First-principles data

gadolinium copper oxide (I4/mmm, No. 139), uniaxial strain ε = -0.8% along [100] | optB86b-vdW+U+SOC | density of states within about 0.2 eV of the Fermi energy 0.100 states/eV per atom | largest atomic spin magnetic moment 6.798 μB | maximum absolute m_orb over all atomic sites 0.009 μB
Sr2TbAlSe5 (Cmc21), F on Se's site, site 4a at 0 0.5 0.91, in the growth that favours it most | r²SCAN+rVV10 with HSE06 band edges | ΔE_f(q = +1) with the Fermi energy at the VBM -0.79 eV | ΔE_f(q = 0) with the Fermi energy at the VBM 1.63 eV | ΔE_f(q = -1) with the Fermi energy at the VBM 4.29 eV
CdSbS2Cl (Pnma, No. 62), Sn_Sb center, growth conditions giving the lowest defect formation energy | r²SCAN with HSE06 band edges (remark: further charges may be stable) | energy of defect formation with the Fermi level at the gap centre 0.35 eV
LaRuPd2Al4 (R-3m, No. 166) | r²SCAN | plasma energy ħω_p 4.02 eV | square root of the mean-square Fermi velocity 4.96 ×10⁵ m/s | ρλ 16.8 ×10⁻¹⁶ Ω m² | minimum plasma energy ħω_p 2.30 eV | maximum Drude plasma frequency 4.65 eV | ρ_0λ along the best axis 12.9 ×10⁻¹⁶ Ω m²
melt-quenched amorphous BaO-Bi2O3-SiO2 (molar ratio 10.6:42.3:47.1) | r²SCAN+rVV10 (remark: a learned potential made the glass) | Cahill-Pohl lower limit to the thermal conductivity at 300 K 0.52 W m-1 K-1 | glass-limit thermal conductivity from Cahill's formula for T ≫ Θ_D 0.54 W m-1 K-1 | longitudinal wave velocity 2.98 km s⁻¹ | transverse sound velocity 1.64 km s⁻¹
Sr2Pt6GeSi (C2/m) | r²SCAN | worst-axis resistivity scaling figure of merit ρ_0 × λ 34.1 ×10⁻¹⁶ Ω m²
La5RuGe2 (Pbam, No. 55) | r²SCAN | unscreened Drude plasma frequency ħω_p 2.07 eV | unscreened plasma energy (minimum over polarisation directions) 1.94 eV | lowest bulk plasmon energy 12.06 eV | solar energy absorption of an opaque layer 47 % | fraction of daylight transmitted by a 10-nm-thick film 25 % | hyperbolic bandwidth 0.00 eV
ordered Fe3Ga0.5In0.5 (P4/mmm, No. 123) | HSE12s (remark: doubtful: it relaxed to a cell whose proportions differ from the given one's by over 8%) | net spin moment 2.25 μ_B/atom
SrEr2O4 (Pnma, No. 62) | r²SCAN | strongest IR peak position 263 1/cm | maximum IR mode intensity 1794 km/mol | IR intensity summed over all modes 5296 km/mol | maximum polar-mode LO frequency ω_LO 629 1/cm
K3TlI4 (I4/mmm, No. 139) | r²SCAN+rVV10 | E_f -1.45 eV per atom
Sr2Mg6RhIr (Fm-3m, No. 225) | r²SCAN | unscreened Drude plasma frequency ħω_p 4.49 eV | lowest bulk plasmon energy 9.39 eV | solar energy absorption of an opaque layer 50 % | fraction of daylight transmitted by a 10-nm-thick film 34 % | mean ε2 over 800–2500 nm (interband only, no Drude term) 6.2
Ba3IrN3 (P6_3/m, No. 176) | r²SCAN | mean atomic volume 22.9 Å3/atom
Cu2In2Sn (C2/c, No. 15) | r²SCAN | bulk elastic modulus 70 GPa
Mo0.5W0.5Se2 (P63/mmc), random alloy | HSE | computed E_g (with SOC) 1.41 eV | computed direct band gap 1.85 eV | computed bandgap bowing coefficient b 0.02 eV [experiment: Mo0.5W0.5Se2 (monolayer, P63/mmc): optical gap 1.57 eV (monolayer, 300 K, photoluminescence)]
La4Pt3Au (Pmm2, No. 25) | GGA-PBEsol | density of states within about 0.4 eV of the Fermi energy 0.755 states/eV per atom
vertical CaFI/ZrSSe heterostructure of monolayers | HSE06 with r²SCAN's spin-orbit shift | computed band gap of ZrSSe 1.38 eV | computed band gap of CaFI 5.25 eV